DFT results

AgSe2 (Pa-3) was studied in PBEsol with the coupling to phonons, where its Sommerfeld coefficient γ equals 6.03 mJ/(mol K²). La3In4Ge (I4/mcm) was studied in GGA-PBE, where its density equals 6.83 g/cm³, its energy above competing phases equals 8 meV/atom, its cohesive energy equals 3.82 eV/atom and its states at Fermi level equals 0.73 per eV per atom. KSr5TaO8 (Immm) was studied in r2SCAN meta-GGA, where its density equals 5.12 g/cm³, its energy above competing phases equals 135 meV/atom and its cohesive energy equals 5.55 eV/atom. Within HSE06 hybrid DFT, Na7Lu3Ti2O12 (P2) is found to have a computed least direct gap of 4.96 eV and a density of 5.52 g/cm³. HgIn2GeTe4 (I-42m) was studied in r2SCAN+rVV10, where its volume equals 30.2 Å³ per atom. PaPtSi (P-3m1) was studied in r2SCAN meta-GGA, where its density equals 12.73 g/cm³, its cohesive energy equals 6.62 eV/atom and its states at Fermi level equals 0.72 per eV per atom. niobium dioxychloride (NbO2Cl) (Ama2) was studied in r2SCAN meta-GGA, where its electronic permittivity equals 4.13. Within r2SCAN meta-GGA, calcium superoxide (Ca(O2)2) (P4_2/mnm) is found to have a density of 2.30 g/cm³, an energy above competing phases of 141 meV/atom and a cohesive energy of 3.85 eV/atom. Within VASP (PBE-MBD), the SiHFBr2 system is found to have a lattice energy of 35.5 kJ/mol and a molar volume of 76.2 cm³/mol. LiMgVF7 (P1) was studied in r2SCAN+U (remark: the magnetic order is undecided), where its magnetic moment equals 0.10 μB per atom. Within PBE+D3(BJ), BiSbSeTe2 (R3m) is found to have a bulk modulus of 39 GPa. Within PBE+D3(BJ), barium carbonate (BaCO3) (R3m) (under uniaxial strain of +4.5% in the [0001] direction) (remark: doubtful) is found to have a hole mass (harmonic mean over directions) of 2.495 m_e. Within r2SCAN meta-GGA, EuOsB4 (Cmmm) is found to have a largest atomic moment of 6.39 μB, a magnetisation of 1.16 T, a size of the spin polarisation at Fermi level of 63 % and a lead of parallel spins over the best other order of 13 meV per magnetic atom. Si: silicon with 1 B and 1 H added, and 3 Si removed, structure 83932b was studied in our DFT code (PBEsol), where its energy from the start equals -1.54 eV. HfCu2Be3 (P6/mmm) was studied in r2SCAN meta-GGA, where its formation energy equals -0.24 eV per atom. Within GW (G0W0@PBE), zincblende cadmium monosulfide (F-43m) is found to have a computed smallest direct gap of 1.942 eV. Experiment gives it a band gap of 2.4 eV (sphalerite). KAlTi2O6 (Amm2) was studied in MACE-MPA-0 (machine-learned potential), where its lowest optical phonon at the zone centre (negative if imaginary) equals 93.16 cm⁻¹. Within HSE06 hybrid DFT, rhombohedral BaTiO3 (R3m) (+3% uniaxial strain along [0001], other dimensions held) is found to have a computed smallest direct gap of 4.389 eV. As measured, unstrained BaTiO3 (P4mm) has a smallest direct gap of 3.05 eV (298 K, optical absorption). Within GGA-PBEsol, Zr4CN3 (Pm-3m) is found to have a shear modulus (Hill average) of 166.6 GPa, a Young's modulus (Hill average) of 412.5 GPa, an energy of mixing from ZrN and ZrC in the Fm-3m structure of -26.95 meV/atom, a Poisson's ratio (Hill average) of 0.238, a longitudinal speed of sound in a polycrystal of 8.187 km/s and a transverse speed of sound in a polycrystal of 4.799 km/s. Within GGA-PBE, red copper oxide (Cu2O) (Pn-3m) (under uniaxial strain of +1.5% in the [001] direction) is found to have a computed band gap of 0.56 eV. Experimentally, unstrained Cu2O (cuprite, Pn-3m) has a band gap of 2.1 eV. Ba3Sr5 (I4/mmm) was studied in GGA-PBEsol, where its shear modulus (Hill average) equals 4.70 GPa, its Young's modulus (Hill average) equals 12.35 GPa, its highest zone-centre vibration of the computed cell equals 98.42 cm⁻¹, its energy of mixing from Sr and Ba in the Fm-3m structure equals 5.668 meV/atom, its Poisson's ratio (Hill average) equals 0.313 and its longitudinal speed of sound in a polycrystal equals 2.320 km/s. Eu2PtN2 (I4/mmm) was studied in r2SCAN meta-GGA, where its density equals 10.69 g/cm³, its energy above competing phases equals -82 meV/atom, its cohesive energy equals 5.00 eV/atom and its states at Fermi level equals 0.75 per eV per atom. zinc-blende ZnSe (F-43m) was studied in optB88-vdW, where its volume equals 24.1 Å³ per atom. Experiment gives ZnSe (F-43m) a volume of 22.76 Å³/atom (diffraction). NaTaWO6 (R3) was studied in r2SCAN meta-GGA, where its magnetic moment equals 0.00 μB per atom. Within r2SCAN meta-GGA, Zn4Al4Mo3O16 (P63mc) is found to have a formation energy of -2.40 eV per atom. Si-face 3C-SiC(111) terminated with 2/3 F and 1/3 Cl under +2% strain was studied in GGA-PBEsol, where its grafting energy equals -0.962 eV per site. Within PBEsol+DMFT at 300 K with a fixed double counting, vanadium(IV) oxide (VO2) (Pbcn) (double counting: fixed, kelvin: 300) is found to have a magnetic ions' share of the states at the poorer edge of the gap by DMFT, taken as 0 if there is no gap or a wide band sets it of 0.0 %. Within rev-vdW-DF2, CuGaBr4 (P-42c) is found to have a magnetic moment of 0.00 μB per atom. Within GGA-PBE, fluorite-type strontium dichloride is found to have a volume of 29.1 Å³ per atom. In the lab, it shows a volume of 28.30 Å³/atom (diffraction). TiCrN2 (P4/mmm) (superlattice with a 3 + 3 repeat) was studied in GGA-PBEsol (remark: not the ground state), where its formation energy equals -1.20 eV per atom. LaIrIn5 (P4/mmm) was studied in GGA-PBEsol, where its phonon-limited resistivity at 300 K equals 13.9 μΩ cm. Within DD-RSH-CAM with spin-orbit coupling, CsAlS2 (C2/c) is found to have a computed band gap of 5.88 eV.